Computed values

rhombohedral Sn4As3 (R-3m)
functional: PBEsol+SOC
Drude plasma frequency in the a direction: 6.0 eV
ħω_p,c: 4.0 eV

orthorhombic Pt2Ca2As (Immm)
functional: DFT (r2SCAN)
D(EF) with spin-orbit interaction: 0.17 per eV per atom

Y2VNi9 (P4/mmm)
functional: DFT (r2SCAN)
remark: metallic, and in good metals electrons carry most of the heat
K/μ: 2.13
longitudinal elastic wave velocity (vl): 5.56 km s⁻¹
sound velocity vT (shear mode): 2.99 km s⁻¹
mean acoustic wave velocity: 3.34 km s⁻¹
Debye temp.: 424 K
minimum lattice contribution to the thermal conductivity: 1.2 W m⁻¹ K⁻¹

Fr2NaGaF6 (R-3m)
functional: DFT (r2SCAN)
mh* (ab plane): 8.6 m_0
c-axis hole effective mass: 23 m_0

trigonal BaC2 (barium carbide) (P3_121)
functional: hybrid DFT (HSE06)
HSE06 Fermi surface complexity factor for electrons: 3.6
smallest principal electron effective mass (HSE06): 0.56 m_0
effective mass m* of electrons along the axis of largest mass from the HSE06 hybrid functional: 0.72 m_0
HSE06 minimum direct CB1–CB2 splitting near the CBM: 0.80 eV
assured electron Fermi-surface complexity factor Nv*K* at the HSE06 level: 3.6
assured electron density-of-states effective mass (HSE06): 1.41 m_0

monoclinic C6H11Cl3O2 (P2_1)
functional: r2SCAN+rVV10
electron effective mass m*: 13.00 m_0

Pt5AgSi (P4/mmm)
functional: LDA+SOC
electronic DOS in a window of about ±0.2 eV centered on the Fermi energy: 0.713 states/eV per atom

HgPbSn2Te4 (P2/m)
functional: hybrid DFT (HSE06)
remark: doubtful
electronic DOS in a window of about ±0.2 eV centered on the Fermi energy: 0.216 states/eV per atom

orthorhombic Pb2FeTaO6 (lead iron tantalate) (Pmm2), +2% uniaxial deformation along [001]
functional: DFT (r2SCAN)
remark: not the ground state
largest on-site spin moment: 4.112 Bohr magnetons
lab value: unstrained Pb2FeTaO6 (alloy, R3m): ordered moment 3.08 μB (for Fe, 10 K, neutron powder diffraction)

SrZrO3–PbHfO3 heterointerface on a (001) SrZrO3 substrate
functional: a dielectric-dependent hybrid+SOC
remark: this method failed a lab check: barrier for electrons
Ec(PbHfO3) - Ec(SrZrO3): -1.14 eV

rhombohedral GaBS3 (R-3c)
functional: DFT (r2SCAN)
density ρ: 3.44 g cm⁻³
decomposition energy (negative if stable): 202 meV per atom
cohesive energy per atom: 4.03 eV atom⁻¹

Pnma SrCO3(001) on R-3m LaCuO2(01-12)
functional: r2SCAN+rVV10 with HSE06 band edges
Ev(SrCO3) - Ev(LaCuO2): -1.87 eV
Ec(SrCO3) - Ec(LaCuO2): 0.72 eV

rhombohedral Ag2Pd7La3 (R-3m)
functional: DFT (r2SCAN)
Vzz at the Ag nucleus: -12.0 ×10²¹ V/m²
Ag-site field-gradient asymmetry parameter: 0.00

orthorhombic Ag2GeTe3 (Imm2)
functional: r2SCAN+rVV10
volume-normalised absorption cross-section of a small spherical particle in water over 400–700 nm: 9.6 μm²/μm³
volume-normalised absorption cross-section of a small spherical particle in water over 700–1350 nm: 6.6 μm²/μm³

rhombohedral InLaS2 (R-3m)
functional: optB88-vdW
E_form: -1.66 eV atom⁻¹

trigonal MgSrBaCl6 (P-31c)
functional: r2SCAN+rVV10
Vzz at the Cl nucleus: 4.36 ×10²¹ V/m²
Cl-site field-gradient asymmetry parameter: 0.91
absolute value of the nuclear quadrupole coupling constant of chlorine: 8.61 MHz
maximum chlorine nuclear quadrupole resonance (NQR) frequency: 4.86 MHz

orthorhombic Nb3Ti3Ge4 (Amm2)
functional: DFT (r2SCAN)
atomic volume: 16.3 Å^3/atom

film of LaMg2(100) [Fd-3m] on InP(110) [F-43m]
functional: r2SCAN+rVV10
shortest distance across the interface: 2.58 angstrom
interface dipole potential step ΔV: -1.54 eV

monoclinic C2ZnN2Se2 (P2_1/c)
functional: HSE06+D3(BJ)
electron effective mass m*: 1.16 m_0

Tl5SbS6 (C2/m)
functional: r2SCAN+rVV10
E_form: -0.34 eV atom⁻¹

tetragonal NaSrBa2 (P4mm)
functional: DFT (PBEsol)
calculated VBM–CBM gap: 0.00 eV

orthorhombic FeGeOSe (Pca2_1)
functional: r2SCAN+rVV10
per-atom electron population of the occupied O(2p) states: 5.1
normalized first moment of the occupied O 2p projected density of states about the VBM: -5.94 eV
per-atom electron population of the occupied Se(4p) states: 4.5
normalized first moment of the occupied Se 4p projected density of states about the VBM: -3.18 eV

Sr2Bi3 (Pnna), electrons
functional: HSE06+SOC
Seebeck coefficient at 300 K and a carrier concentration of 1e+18 cm⁻³: -6 uV/K
Seebeck coefficient at 300 K and a carrier concentration of 1e+19 cm⁻³: -6 uV/K
Seebeck coefficient at 300 K and a carrier concentration of 1e+20 cm⁻³: -6 uV/K
Seebeck coefficient at 300 K and a carrier concentration of 1e+21 cm⁻³: -5 uV/K

tetragonal Pt9MnLa2 (P4/mmm)
functional: DFT (r2SCAN)
per-atom electron population of the occupied Pt(5d) states: 9.0
centre of gravity of the occupied Pt 5d states with respect to the Fermi energy: -2.96 eV